grattarolaite (Fe3O7P) (R3m) was studied in r2SCAN+U, where its zz component of the Fe electric-field-gradient tensor in its principal axis system equals -6.41 ×10²¹ V/m², its (Vxx − Vyy)/Vzz at the Fe site equals 0.02, its zz component of the P electric-field-gradient tensor in its principal axis system equals 2.15 ×10²¹ V/m² and its (Vxx − Vyy)/Vzz at the P site equals 0.00.

Within r²SCAN, GaCaBaGeN (P2_1/m) is found to have a nitrogen 2p density of states at the Fermi energy per eV per nitrogen atom of 0.007.

InSbSe (Pbam) was studied in r2SCAN+rVV10, where its heat of formation equals -0.45 eV per atom.

RhGaSe3 (P2_1/m) was studied in r2SCAN+rVV10, where its Ga–Se nearest-neighbor distance equals 2.35 Å and its Rh–Se nearest-neighbor distance equals 2.46 Å.

Ru5V2Ge (Pbam) was studied in r²SCAN, where its volume equals 13.4 A^3/atom.

Hole-type charge carriers in CdBaPF (P4/nmm) was studied in HSE06 with spin–orbit coupling, where its Seebeck coefficient S at room temperature and doping concentration 1e+18 cm⁻³ equals 580 μV K⁻¹, its Seebeck coefficient S at room temperature and doping concentration 1e+19 cm⁻³ equals 384 μV K⁻¹, its Seebeck coefficient S at room temperature and doping concentration 1e+20 cm⁻³ equals 200 μV K⁻¹ and its Seebeck coefficient S at room temperature and doping concentration 1e+21 cm⁻³ equals 45 μV K⁻¹.

Ga3RbO5 (Pmma) was studied in r²SCAN, where its bulk modulus B equals 147 GPa.

C14H14N4O6 (P-1) (at 3 GPa) was studied in HSE06+D3(BJ), where its calculated minimum direct energy gap equals 3.548 eV.

Zn3Zr (Pmmn) was studied in r²SCAN, where its wavelength of the dip in reflectivity equals 420 nm and its reflectance R(λ_dip) equals 36 %.

AcVO4 (P21/c) was studied in r²SCAN, where its shear modulus of elasticity equals 41 GPa and its Young's modulus (Y) equals 109 GPa.

Within r²SCAN, In2Ba2O5(10-1) (C2/c) (Ba2O2-terminated, with In2O3 beneath, from the bulk band edges) is found to have a surface ionization energy of 3.44 eV.

Experiment gives Al2Se3 (Cc) at ambient pressure a volume of 24.63 Å³/atom (diffraction). Within r²SCAN, Al2Se3 (Pna2_1) (at a pressure of 6 GPa) is found to have a volume of 20.1 A^3/atom.

Within r2SCAN+U, CaNiP2O7 (P-1) is found to have a P–O nearest-neighbor distance of 1.50 Å, a Ni–O nearest-neighbor distance of 2.07 Å and a Ca–O nearest-neighbor distance of 2.28 Å.

BaYInO4 (P21/c) (at 600 K) was studied in r²SCAN, where its lattice thermal conductivity κL in the a direction equals 2.0 W/(m·K), its lattice thermal conductivity κl in the b direction equals 2.0 W/(m·K) and its κph ∥ c equals 2.0 W/(m·K).

monoclinic Ga2O3 was studied in r²SCAN, where its single-axis rms displacement u_rms (Ga, 298 K) equals 0.063 Å and its single-axis rms displacement u_rms (O, 298 K) equals 0.072 Å.

Within r²SCAN, CrV12Si3(100) (Pmmm) (terminated by a half layer of V, with V4CrSi beneath and, on the other side, terminated by a half layer of V, with V4Si2 beneath) is found to have an average surface energy of the two slab faces of 2.58 J m-2 and an azimuthally averaged mean surface stress (tensile > 0) of 2.0 N/m.